Calculated properties

## strontium copper chloride (Sr2Cu2Cl7) (C2/m)
r²SCAN+rVV10 results
volume: 28.7 Å³/atom

## La2Co2SnGeC (Cm)
r2SCAN results
volume: 19.6 Å³/atom

## LaIrSiC (P4/nmm)
PBEsol results
volume: 16.9 Å³/atom

## Cd4Zn3S6Se (R3m), +0.5% (0001) biaxial strain
r2SCAN results
volume: 23.4 Å³/atom

## RhAsS (P213)
HSE06 results
volume: 16.0 Å³/atom

## intermetallic W4Ru3Ir (Fmm2)
PET-OMat-S (machine-learned potential) results
volume: 15.1 Å³/atom

## Sr2RuBO6 (Fm-3m)
HSE12s results
remark: not the ground state
volume: 10.1 Å³/atom

## Ba3GaSb2O9 (P-3m1)
r2SCAN results
volume: 13.8 Å³/atom

## gadolinium silver sulfide (GdAgS2) (I4_1md)
PET-OMat-S (machine-learned potential) results
volume: 22.8 Å³/atom
experimental value: GdAgS2 (P21): volume 22.65 Å³/atom (diffraction)

## CoPd5Si3 (I-4m2)
LDA results
volume: 14.2 Å³/atom

## cerium tritelluride (Cmcm)
RPBE results
remark: it relaxed far from the starting structure
volume: 38.0 Å³/atom
experimental value: CeTe3 (Ama2): volume 31.13 Å³/atom (diffraction)

## intermetallic Ti4RuFe3 (I4/mmm), -0.75% (001) biaxial strain
SevenNet-l3i5 (machine-learned potential) results
volume: 13.2 Å³/atom

## palladium gold antimonide (PdAuSb2) (P-3m1)
mBEEF results
volume: 21.5 Å³/atom

## tin ditelluride (I4/mmm)
r²SCAN+rVV10 results
volume: 31.4 Å³/atom

## rubidium lithium tin fluoride (RbLi2SnF8) (P-1)
r2SCAN results
volume: 14.6 Å³/atom

## Zr3Ti3Ge2P (P-62m)
HSE06 results
volume: 17.3 Å³/atom

## intermetallic Ca4Ag3Ga (Pmm2)
r2SCAN results
volume: 26.5 Å³/atom

## zinc cobalt fluoride (ZnCoF5) (C2/c)
r²SCAN+U results
volume: 12.1 Å³/atom

## intermetallic YMg2Pd4Zn (R-3m)
r2SCAN results
volume: 16.9 Å³/atom

## hafnium zirconium tin selenide (HfZrSn2Se8) (P-1)
rVV10 results
remark: doubtful: it relaxed to a cell whose proportions differ from the given one's by over 8%
volume: 27.1 Å³/atom

## strontium telluride (Sr4Te3) (R-3m), -1.6% uniaxial deformation along [1-100]
HSE12 results
volume: 40.9 Å³/atom

## intermetallic HfTiNi (Pnma)
HSE06 results
volume: 16.5 Å³/atom

## Sc7AsS5 (Cmcm)
r2SCAN results
volume: 18.4 Å³/atom

## InGa3P2Sb2 (P-4m2)
r2SCAN results
volume: 25.8 Å³/atom